tetragonal SrBaF4 (I41/amd) / r2SCAN meta-GGA / shear modulus 29.4 GPa / Young's modulus 77.0 GPa / Poisson ratio 0.31 / density 4.64 g/cm³ / hydrostatic bulk modulus 66.9 GPa / universal anisotropy index 0.01
monoclinic HgAgPO4 (Pc) / DFT (PBEsol) / shear modulus (Hill average) 12.11 GPa / Young's modulus (Hill average) 33.20 GPa / Poisson's ratio (Hill average) 0.371 / longitudinal speed of sound in a polycrystal 3.082 km/s / transverse speed of sound in a polycrystal 1.397 km/s / elastic Debye temperature 188.4 K
triclinic TaLi7O6 (P1) / r2SCAN meta-GGA / net magnetic moment 0.00 μB per atom
Sr3MnO5 (I4/mcm) / r²SCAN+U / net magnetic moment 0.00 μB per atom
monoclinic FePO4 / r²SCAN+U / largest spin moment within a sphere 3.90 μB / best other order less best altermagnet -12 meV per magnetic atom [measured: FePO4 (Pnma): ordered moment 4.15 μB (for Fe, at 2 K, by neutron diffraction, on a powder)]
rhombohedral Ga12Rh6Ba (R-3m) / r2SCAN meta-GGA / unscreened plasma energy of free electrons 3.34 eV / least unscreened plasma energy over polarisations 3.04 eV / lowest plasmon 14.51 eV / plasmonic quality −ε1/ε2 at 633 nm 0.03 / sunlight absorbed by an opaque piece 44 % / daylight through a 10 nm film 26 %
tetragonal PaCr2SbO8 (I-4m2) / r²SCAN+U / electrons per atom (filled shells, Cr 3d) 4.0 / band centre from the valence band top (filled shells, Cr 3d) -4.14 eV / electrons per atom (filled shells, Pa 6d) 1.5 / band centre from the valence band top (filled shells, Pa 6d) -5.36 eV / electrons per atom (filled shells, Pa 5f) 1.4 / band centre from the valence band top (filled shells, Pa 5f) -3.74 eV
tetragonal Au4MnZr (P4/mmm) / r2SCAN meta-GGA / electrons per atom (filled shells, Zr 4d) 3.1 / band centre from the Fermi level (filled shells, Zr 4d) -2.89 eV / electrons per atom (filled shells, Mn 3d) 5.5 / band centre from the Fermi level (filled shells, Mn 3d) -3.36 eV / electrons per atom (filled shells, Au 5d) 9.6 / band centre from the Fermi level (filled shells, Au 5d) -5.00 eV